First-principles data

formula & space group & case & method & remark & result & experiment \\
\hline
HfVCSi & P4/mmm & - & DFT (PBEsol) & - & bulk modulus 163 GPa & - \\
LiMnZnSb2 & I212121 & - & r2SCAN meta-GGA & - & net moment 0.80 μB per atom & - \\
MgSn2Zn5Te8 & P3m1 & - & PET-MAD-S 1.6 (machine-learned potential) & - & lowest optical phonon at the zone centre (negative if imaginary) -51.93 cm⁻¹ & - \\
Li4Cu3Ti2O9 & C2/m & - & r2SCAN meta-GGA & - & energy of formation -2.10 eV per atom & - \\
NaFe2Ni3 & P6/mmm & - & r2SCAN meta-GGA & - & density 6.24 g/cm³; energy above competing phases 293 meV/atom; cohesive energy 3.85 eV/atom; states at Fermi level 0.74 per eV per atom & - \\
TiSi3C4 & P-4m2 & - & HSEsol & - & computed band gap 1.86 eV & - \\
Ba4AlGe3 & Pmm2 & - & r2SCAN meta-GGA & - & volume 34.3 Å³ per atom & - \\
GeSi7 & Cmm2 & (0 1 0) facet, H-capped slab of thickness 4.7 Å & HSE06@PBE & - & computed band gap 1.69 eV & - \\
rock-salt CaO & Fm-3m & +1.6% uniaxial strain along [111] & DFT (PBEsol) & without LO-TO splitting & top optical phonon 271 cm⁻¹ & unstrained CaO (Fm-3m): highest zone-centre phonon = 295 cm⁻¹ (infrared dielectric response) \\
YCuSe2 & P21/c & - & HSEsol & - & computed band gap 1.80 eV & - \\
NbOCl3·H2O & P21/c & - & r2SCAN meta-GGA & - & density 2.45 g/cm³; energy above competing phases 7 meV/atom; cohesive energy 4.20 eV/atom & - \\
A-type Pm2O3 & - & element: O & r2SCAN meta-GGA & - & mean screening shift of O 1s 1.34 eV & - \\
NaZn2GaTe4 & I-42m & - & r²SCAN+rVV10 & - & energy of formation -0.56 eV per atom & - \\
cubic GaAs & - & under uniaxial strain of -1.5% in the [110] direction & WC & - & volume 23.0 Å³ per atom & unstrained GaAs (F-43m): volume = 22.59 Å³/atom (diffraction) \\
ZrTiN2 & R-3m & neutral point defect Va_{Zr}, 32-atom simulation cell & optB88-vdW & - & density of states within about 0.4 eV of the Fermi level 0.334 states/eV per atom & - \\
c-BAs & - & - & GW (G0W0 from PBE) & - & computed smallest direct gap 4.103 eV & smallest direct gap = 4.12 eV (298 K, ellipsometry) \\